## CuNi2In [I-4m2], on the lattice of PtNi2In
PBEsol+DMFT results
electronic heat capacity coefficient γ: 9.084 mJ/(mol K²)

## Bi3 F6 N1 [Pbcm, #57]
DFT-r2SCAN results
isochoric heat capacity (50 K): 70 J/(mol K)
isochoric heat capacity (100 K): 138 J/(mol K)
isochoric heat capacity (200 K): 199 J/(mol K)
isochoric heat capacity (298 K): 222 J/(mol K)
isochoric heat capacity (600 K): 242 J/(mol K)
isochoric heat capacity (1000 K): 247 J/(mol K)

## Co4 Ga1 Pt4 [I4/mmm, #139]
PBEsol+DMFT results
electronic heat capacity coefficient γ: 215.19 mJ/(mol K²)

## Ga1 O2 V1 [R-3m, #166]
PBEsol+DMFT results
electronic heat capacity coefficient γ: 12.528 mJ/(mol K²)

## Br5 Cu1 Rb1 Tl2 [I4cm, #108]
r2SCAN+U+rVV10 results
energy above hull: 22 meV/atom
states at Fermi level: 0.35 per eV per atom
unenhanced Sommerfeld coefficient: 7.47 mJ/(mol K²)
density: 5.78 g/cm³
formation energy with spin-orbit coupling: -0.973 eV/atom

## Ca2 Ni1 Rh1 Sn4 [Amm2, #38]
DFT-r2SCAN results
energy above hull: 3 meV/atom
cohesive energy: 4.00 eV/atom
states at Fermi level: 0.38 per eV per atom
unenhanced Sommerfeld coefficient: 7.12 mJ/(mol K²)
density: 6.78 g/cm³
formation energy with spin-orbit coupling: -0.586 eV/atom

## Rh1 Sb2 Sr3 [Pnma, #62]
r2SCAN+rVV10 results
energy above hull: 54 meV/atom
cohesive energy: 3.88 eV/atom
states at Fermi level: 0.40 per eV per atom
unenhanced Sommerfeld coefficient: 5.64 mJ/(mol K²)
density: 5.41 g/cm³
formation energy with spin-orbit coupling: -1.003 eV/atom

## F6 Li1 Mg1 Na1 Sr1 [P2_1, #4]
r2SCAN, harmonic results
ratio of the lowest phonon gap's upper edge to its lower (1 if there is no gap) by r2SCAN: 1
zero-point energy by r2SCAN: 49.2 meV per atom
vibrational entropy at 298 K by r2SCAN: 243 J/(mol K)
harmonic heat capacity per volume at 298 K by r2SCAN: 3.01 MJ/(m³·K)

## V2Co3Ni3 [Pmmm]
DFT-r2SCAN results
energy above hull: 36 meV/atom
cohesive energy: 4.80 eV/atom
states at Fermi level: 0.58 per eV per atom
unenhanced Sommerfeld coefficient: 10.88 mJ/(mol K²)
density: 8.65 g/cm³

## Ag1 Sr1 Te3 V1 [P2_1/m, #11]
r2SCAN+rVV10 results
energy above hull: 82 meV/atom
cohesive energy: 3.80 eV/atom
states at Fermi level: 0.55 per eV per atom
unenhanced Sommerfeld coefficient: 7.80 mJ/(mol K²)
density: 6.37 g/cm³
formation energy with spin-orbit coupling: -0.868 eV/atom

## CrPd12Zn3 [P4/mmm]
DFT-r2SCAN results
energy above hull: 32 meV/atom
cohesive energy: 3.85 eV/atom
states at Fermi level: 1.03 per eV per atom
unenhanced Sommerfeld coefficient: 38.7 mJ/(mol K²)
density: 10.86 g/cm³

## Ni2RhZnN [P4/mmm]
DFT-r2SCAN results
energy above hull: 56 meV/atom
cohesive energy: 4.32 eV/atom
states at Fermi level: 0.76 per eV per atom
unenhanced Sommerfeld coefficient: 9.00 mJ/(mol K²)
density: 8.89 g/cm³

## Au4 Hf1 [I4/m, #87]
DFT-r2SCAN results
energy above hull: 11 meV/atom
cohesive energy: 4.43 eV/atom
states at Fermi level: 0.23 per eV per atom
unenhanced Sommerfeld coefficient: 2.70 mJ/(mol K²)
density: 18.01 g/cm³
formation energy with spin-orbit coupling: -0.445 eV/atom

## Cr3 N2(0001) surface [R-3c, #167], 9.4 Å thin film
PBEsol+DMFT results
electronic heat capacity coefficient γ: 12.995 mJ/(mol K²)

## CHKN4O [P2_1/c, #14]
r2SCAN+rVV10 results
isochoric heat capacity (50 K): 30.4 J/(mol K)
isochoric heat capacity (100 K): 57.6 J/(mol K)
isochoric heat capacity (200 K): 81.6 J/(mol K)
isochoric heat capacity (298 K): 101.6 J/(mol K)
isochoric heat capacity (600 K): 147.2 J/(mol K)
isochoric heat capacity (1000 K): 173.6 J/(mol K)

## Nb2 Rh1 Si2 [P4/mbm, #127]
DFT-r2SCAN results
energy above hull: 94 meV/atom
cohesive energy: 6.25 eV/atom
states at Fermi level: 0.61 per eV per atom
unenhanced Sommerfeld coefficient: 7.15 mJ/(mol K²)
density: 7.68 g/cm³

## Ba4 Ca1 Hf3 O12 [Im-3m, #229]
DFT-r2SCAN results
energy above hull: 125 meV/atom
cohesive energy: 6.42 eV/atom
states at Fermi level: 0.54 per eV per atom
unenhanced Sommerfeld coefficient: 25.6 mJ/(mol K²)
density: 7.19 g/cm³
formation energy with spin-orbit coupling: -3.250 eV/atom

## Cu1 Fe4 Ti1 [F-43m, #216]
DFT-r2SCAN results
energy above hull: 146 meV/atom
cohesive energy: 4.50 eV/atom
states at Fermi level: 0.84 per eV per atom
unenhanced Sommerfeld coefficient: 11.88 mJ/(mol K²)
density: 7.25 g/cm³

## In1 Nb6 Tl1 [Pm-3, #200], SL with (m, n) = (1, 1)
PBEsol+DMFT results
electronic heat capacity coefficient γ: 37.872 mJ/(mol K²)

## Al1 Ge2 Y1 Zn1 [P3m1, #156]
DFT-r2SCAN results
energy above hull: 0.0 meV/atom
cohesive energy: 3.91 eV/atom
states at Fermi level: 0.16 per eV per atom
unenhanced Sommerfeld coefficient: 1.85 mJ/(mol K²)
density: 5.30 g/cm³

## Ag1 S2 Y1 [P-3m1, #164], element: Ag
r2SCAN+rVV10, harmonic results
ratio of the lowest phonon gap's upper edge to its lower (1 if there is no gap) by r2SCAN: 1.08
zero-point energy by r2SCAN: 30.3 meV per atom
vibrational entropy at 298 K by r2SCAN: 148.0 J/(mol K)
mean frequency of Ag's vibrations by r2SCAN: 55 cm⁻¹
mean force constant of Ag by r2SCAN: 25 N/m
root-mean-square displacement of Ag along one axis at 0 K by r2SCAN: 0.0596 Å

## AlTaO4 [Pbcn]
DFT-r2SCAN results
isochoric heat capacity (50 K): 9.0 J/(mol K)
isochoric heat capacity (100 K): 30.0 J/(mol K)
isochoric heat capacity (200 K): 75.6 J/(mol K)
isochoric heat capacity (298 K): 103.8 J/(mol K)
isochoric heat capacity (600 K): 135.0 J/(mol K)
isochoric heat capacity (1000 K): 144.0 J/(mol K)
expt.: AlTaO4 (C2/m): heat capacity 97.08 J/(mol K) (polycrystal, 273 K, DSC)

## La4 N2 Te3 [C2/m, #12]
r2SCAN+rVV10 results
isochoric heat capacity (50 K): 92.7 J/(mol K)
isochoric heat capacity (100 K): 150.3 J/(mol K)
isochoric heat capacity (200 K): 191.7 J/(mol K)
isochoric heat capacity (298 K): 207.0 J/(mol K)
isochoric heat capacity (600 K): 219.6 J/(mol K)
isochoric heat capacity (1000 K): 222.3 J/(mol K)

## wurtz-kesterite Ag2ZnSiS4
DFT-r2SCAN results
vibrational entropy (50 K): 45.6 J/(mol K)
vibrational entropy (100 K): 103.2 J/(mol K)
vibrational entropy (200 K): 196.0 J/(mol K)
vibrational entropy (298 K): 263.2 J/(mol K)
vibrational entropy (600 K): 393.6 J/(mol K)
vibrational entropy (1000 K): 493.6 J/(mol K)